Calculated properties

Task: estimate the r²SCAN+U result for K$_2$Fe$_2$S$_3$O$_{12}$ (#19).
Answer: total magnetic moment per atom 0.00 μB/atom

Task: estimate the r2SCAN result for Zr$_3$GeO$_8$ (#121).
Answer: total magnetic moment per atom 0.00 μB/atom

Q: What does r2SCAN give for Ir$_2$BiSbS$_2$ (#4)?
A: The total magnetic moment per atom is 0.00 μB/atom.

Task: estimate the r2SCAN result for Pd$_3$AcLi$_2$ (#191).
Answer: total magnetic moment per atom 0.00 μB/atom

Q: What does r2SCAN give for Ce$_3$NaS$_6$ (#36)?
A: The total magnetic moment per atom is 0.00 μB/atom.

Q: What does r²SCAN+rVV10 give for CuBrCl4 (C2/c)?
A: The total magnetic moment per atom is 0.00 μB/atom.

Q: What does r²SCAN+U+rVV10 give for VTl$_3$Br$_6$ (#14)?
A: The total magnetic moment per atom is 0.20 μB/atom.

Q: What does MS1 give for Nb3CrC4 (Pm-3m) (+1% biaxial strain in the (001) plane)?
A: The total magnetic moment per atom is 0.29 μB/atom.

Q: What does r2SCAN give for NiNbB (#62)?
A: The total magnetic moment per atom is 0.00 μB/atom.

Q: What does r2SCAN give for Y2MnSi (Amm2)?
A: The total magnetic moment per atom is 0.81 μB/atom.

Task: estimate the r2SCAN result for In$_4$CoCa (#51).
Answer: total magnetic moment per atom 0.00 μB/atom

Q: What does r²SCAN+rVV10 give for C$_4$H$_{12}$Cu$_2$F$_4$N$_2$O$_4$ (#15)?
A: The total magnetic moment per atom is 0.00 μB/atom.

Q: What does r2SCAN give for MoTiB$_3$ (#63)?
A: The total magnetic moment per atom is 0.00 μB/atom.

Q: What does r2SCAN give for HfNF (#20)?
A: The total magnetic moment per atom is 0.00 μB/atom.

Task: estimate the HSE12s result for MnCuRbTe$_2$ (#119) (uniaxially strained by +1.2% along [001]).
Answer: total magnetic moment per atom 1.00 μB/atom

Q: What does r2SCAN give for ScY$_6$La$_2$ (#187)?
A: The total magnetic moment per atom is 0.04 μB/atom.

Task: estimate the r²SCAN+rVV10 result for MnCu$_2$Tl$_2$Te$_4$ (#12).
Answer: total magnetic moment per atom 0.42 μB/atom

Q: What does r2SCAN give for Mn4FeGe3 (P-31m)?
A: The total magnetic moment per atom is 1.88 μB/atom.
Experimentally, Mn0.8Fe0.2Ge0.6 (alloy, P63/mcm) has a saturation moment per atom of 1.469 μB (saturation moment per metal atom).

Q: What does r2SCAN give for Hf29RuN40 (C2/m) (remark: the magnetic order is undecided)?
A: The total magnetic moment per atom is 0.03 μB/atom.

Q: What does r2SCAN give for Al$_6$Fe$_6$Zr (#71)?
A: The total magnetic moment per atom is 0.92 μB/atom.

Q: What does r²SCAN+U give for NpCsF$_4$ (#62)?
A: The total magnetic moment per atom is 0.00 μB/atom.

Q: What does r²SCANh give for PdCuAsSe$_2$ (#36)?
A: The total magnetic moment per atom is 0.00 μB/atom.

Task: estimate the BEEF-vdW result for MnLaGe (#129) (uniaxially strained by +2% along [001]).
Answer: total magnetic moment per atom 0.63 μB/atom

Q: What does PBEsol give for Pt3PdCo4 (P4mm) (spins ferromagnetic)?
A: The total magnetic moment per atom is 1.07 μB/atom.